compound; space group; case; observed; functional; remark; result
C₃₀H₄₄P₂PtS₂; #2; -; -; r2SCAN+rVV10 shifted to the HSE06 gap; -; "n(0) 1.84; ε∞ 3.39; n at 589 nm 1.92; long-wavelength birefringence 0.417; double refraction for 589 nm light 0.543; Abbe number 13"
Ag₂MgSnS₄; #111; Mg-on-Sn antisite defect (MgSn); -; r2SCAN with HSE06 band edges; further charges may be stable; "(-1/-2) defect level above the top of the valence band 1.06 eV; (-1/-2) defect level below the bottom of the conduction band 0.54 eV"
Ba₂Bi₂O₇; #74; -; -; DFT-r2SCAN; -; "Frohlich constant for electrons 1.40; electron polaron binding energy 67 meV; electron polaron effective mass 0.43 m_e; average longitudinal optical (LO) phonon energy 47 meV"
Se₀.₆₉Sb₀.₃₁ glass; -; -; -; r2SCAN+rVV10; "this method failed its lab check; its conductivities tend to be low"; "Allen–Feldman thermal conductivity κAF at room temperature 0.159 W/mK; thermal diffusivity D at room temperature 0.120 mm²/s"
C₈H₇BrO₂; #2; -; -; HSE06+D3(BJ); -; calculated VBM–CBM gap 3.49 eV
copper(II) tetracyanoborate; #12; two-dimensional (2D) nanosheet, 2-layer; -; r2SCAN+D3(BJ)-ATM; -; energy of cleavage 0.40 J m⁻²
MnNiGe; #189; -; -; DFT-r2SCAN; -; "reflectivity at 450 nm 49 %; reflectivity at 550 nm 49 %; reflectivity at 633 nm 50 %; reflectivity at 650 nm 51 %"
AlAs(110) [F-43m] on top of ZnGeAs₂(110) [I-42d]; -; -; -; DFT-HSE06; not checked against measurements; "barrier height for holes going from AlAs to ZnGeAs₂ -0.60 eV; barrier height for electrons going from ZnGeAs₂ to AlAs 0.34 eV"
TlLaOSe; C2/m; -; -; r2SCAN+rVV10; -; "mean Bader charge on thallium atoms 0.45 e; mean Bader charge on lanthanum atoms 2.02 e; mean Bader charge on oxygen atoms -1.34 e; mean Bader charge on selenium atoms -1.13 e"
Sr₆TeSe₂S₃; #12; conduction electrons; -; r2SCAN + spin-orbit coupling; -; "S at carrier concentration 1e+18 cm⁻³ and T = 900 K -635 uV/K; S at carrier concentration 1e+19 cm⁻³ and T = 900 K -437 uV/K; S at carrier concentration 1e+20 cm⁻³ and T = 900 K -243 uV/K; S at carrier concentration 1e+21 cm⁻³ and T = 900 K -82 uV/K"
Mg₂NiRuSb₂; #72; -; -; DFT-HSE06; -; calculated VBM–CBM gap 0.00 eV
Mg₂In₁₂Sn₅; #12; 119Sn Mössbauer effect; -; DFT-r2SCAN; -; site-averaged isomer shift δIS (CaSnO₃ or SnO₂ reference) 2.61 mm/s
Sr₂GaAlS₅; #36; -; -; DFT-r2SCAN; -; "rate of change of the band gap with pressure -9.2 meV/GPa; calculated band gap volume deformation potential 0.48 eV; calculated direct-gap volume deformation potential aV 0.56 eV; bulk modulus B 51.4 GPa"
AgBePO₄; #82; -; -; r2SCAN shifted to the HSE06 gap; -; "threshold energy for direct absorption of 1 per micrometer 5.43 eV; calculated offset of the absorption onset above the band gap 0.87 eV; threshold energy for direct absorption of 10 per micrometer 7.79 eV; direct absorption coefficient at 589 nm 0.00 per μm; ideal solar cell efficiency for a 0.5 μm thick absorber with direct absorption only 0.0 %"
Mo₃B; #63; -; -; DFT-r2SCAN; -; total magnetic moment per atom 0.00 μB per atom
Li6PO5Br; F-43m; +0.5% biaxial strain in the (001) plane; -; DFT-r2SCAN; doubtful; hole eff. mass (directional harmonic avg.) 2.730 m_e
silver metaborate; #9; -; -; r2SCAN + spin-orbit coupling; -; "intrinsic σ/τ along the most conductive axis at 900 K 0.00025 ×10¹⁸ per Ω m s; electrical conductivity divided by relaxation time (undoped, second-best conducting axis, 900 K) 0.00023 ×10¹⁸ per Ω m s; undoped conductivity-to-relaxation-time ratio in the third most conductive principal direction at 900 K 0.00013 ×10¹⁸ per Ω m s"
manganese dihydrogen diphosphate; #15; -; -; r2SCAN+U; -; "B/G ratio 1.85; speed of longitudinal sound waves 6.04 km/s; transverse sound velocity 3.38 km/s; average sound velocity 3.77 km/s; θ_Debye 507 K; glass limit of κ_lat 1.5 W/mK"
Sc2GaAl5; P4/mmm; -; -; r2SCAN+rVV10; -; total magnetic moment per atom 0.00 μB per atom
BaAuGa₂Ge; #107; -; -; DFT-r2SCAN; -; "main component Vzz of the EFG tensor at Ba 6.19 ×10²¹ V/m²; Ba-site field-gradient asymmetry parameter 0.00; abs(CQ) for Ba 35.3 MHz; highest nuclear quadrupole resonance frequency of barium 17.7 MHz; main component Vzz of the EFG tensor at Ga 5.12 ×10²¹ V/m²; Ga-site field-gradient asymmetry parameter 0.76"
VCo₇; #187; -; -; DFT-r2SCAN; -; "spectral width of the indefinite-permittivity range 0.00 eV; average interband ε₂ between 800 and 2500 nm 50"
Pt(001)–BaO-terminated BaZrO₃(001) interface; -; -; -; r2SCAN+rVV10 with HSE06 band edges; -; φBn 2.06 eV
titanite-type CaSi2O5; C2/c; -; volume = 10.00 Å³/atom (diffraction); DFT-r2SCAN; -; V/N 10.0 Å^3/atom
Mg₂InSbO₆; #146; conduction electrons; -; HSE06 + spin-orbit coupling; -; "S at carrier concentration 1e+18 cm⁻³ and T = 600 K -441 uV/K; S at carrier concentration 1e+19 cm⁻³ and T = 600 K -248 uV/K; S at carrier concentration 1e+20 cm⁻³ and T = 600 K -90 uV/K"